Simulation summary

ScSb3Se4TeS (Pm, monoclinic) by r2SCANh => calculated band gap 0.86 eV
Ag4As2O5 (Pnna) by HSE06 => calculated band gap 3.29 eV
Ag4AuSn (C2, monoclinic), -2.4% uniaxial strain parallel to [001] by LDA => calculated band gap 0.00 eV
Cs4Mg2Cd2Sb3As (Fmm2), at 1.5 GPa by PBE0 => calculated band gap 1.53 eV
V2ZnO (Cmcm, orthorhombic) by PBEsol => calculated band gap 0.00 eV
TiCuIn (P63/mmc, hexagonal) by r²SCAN => calculated band gap 0.00 eV
AcGaZrO5 (C2/c, monoclinic) by HSE06 => calculated band gap 5.59 eV
Cs2WCl4F2 (C2/m) by HSE06 => calculated band gap 1.81 eV
Ti3O5 (Cmc21, orthorhombic) by HSE06 => calculated band gap 1.33 eV [measured: Ti3O5 (C2/m): band gap = 0.3 eV (single crystal, 295 K, onset of optical conductivity from polarized reflectivity)]
K3AgO2 (Ibam, orthorhombic) by PBEsol => calculated band gap 1.87 eV
CsMnP (P4/nmm, tetragonal) by HSE06 => calculated band gap 1.55 eV
C4H10N14O3 (P-1, triclinic) by HSE06 => calculated band gap 3.47 eV
L21 Co2FeAl, -2% (001) biaxial strain by PBEsol+DMFT => calculated band gap 0.00 eV
TiSi2O6 (C2, monoclinic) by HSEsol => calculated band gap 6.22 eV
TlPuCl6 (R-3, rhombohedral) by HSE06 (remark: HSE06's gap comes out well under the semilocal one, so its electrons may have settled in another state) => calculated band gap 0.28 eV
BaSrIn4O8 (P-31m, trigonal) by SG4 => calculated band gap 1.12 eV